First-principles data

(001)-oriented Cd3Mg2Se5 surface (space group I-4m2, No. 119), terminated by half a plane of Cd over Se, Mg, Se, Cd, Se and Cd by r²SCAN+rVV10 => half the trace of the surface stress tensor (tensile positive) -0.1 N/m
MoO8WZr (space group Cm, No. 8) by revTPSS => volume 17.4 A^3/atom
CrMg5Rh6 (space group Immm, No. 71) by r2SCAN => formation energy -0.43 eV/atom
BaNNaNbO5Ta (space group P4mm, No. 99) by at 0 K, r²SCAN+rVV10 => max. clamped EO coefficient rij 61.44 pm/V, maximum clamped electro-optic figure of merit n³r 723.5 pm/V, largest clamped electro-optic figure of merit n³r/ε with ε along the field 11.88 pm/V
IrSb2 (space group P2_1/c, No. 14) by HSE06 => electronic contribution to the dielectric constant 19.2, RI 4.38, refractive index anisotropy (Δn) 0.202, below-gap reflectance 0.395, clamped-ion polarisability 13.8 Å³ per formula unit
Bi2O9Si3 (space group P6_3/m, No. 176), conduction electrons by HSE06 with spin–orbit coupling => maximum power factor per unit relaxation time (PF/τ) at 300 K 5.7 ×10¹⁰ W/(m K² s), maximum power factor per unit relaxation time (PF/τ) at 600 K 13 ×10¹⁰ W/(m K² s), maximum power factor per unit relaxation time (PF/τ) at 900 K 16 ×10¹⁰ W/(m K² s)
barium digermanide (BaGe2) (space group P4_332, No. 212) by r2SCAN => volume 27.9 A^3/atom [observed: BaGe2 (I41/amd): volume 27.93 Å³/atom (diffraction)]
IrNiY (space group Imma, No. 74) by r2SCAN => bulk modulus K 171 GPa
CoH6Lu (space group R-3m, No. 166), ε_biax = +2.25% in the (0001) plane by HSE06+BSE (remark: doubtful) => lowest direct exciton binding energy 0.497 eV
Fe3Zn4 (space group P6_3/m, No. 176) by r2SCAN => formation energy 0.01 eV/atom
Fm-3m Ir2P(110) on Pmc21 InGaN2(100) [wurtzite (11-20)] by r²SCAN+rVV10 with HSE06 band edges (remark: this method failed a lab check: a barrier's change between two metals on one substrate) => Ec − EF at the interface 0.283 eV, EF − Ev at the interface 1.31 eV
Cd2HgS3 (space group P6_3mc, No. 186), V_{Cd}⁰ (site 2 of 2), 36-site supercell, all Δμ = 0 relative to the elemental phases by vdW-DF-cx (remark: doubtful: it includes the strain energy of another functional's geometry) => energy of formation 3.83 eV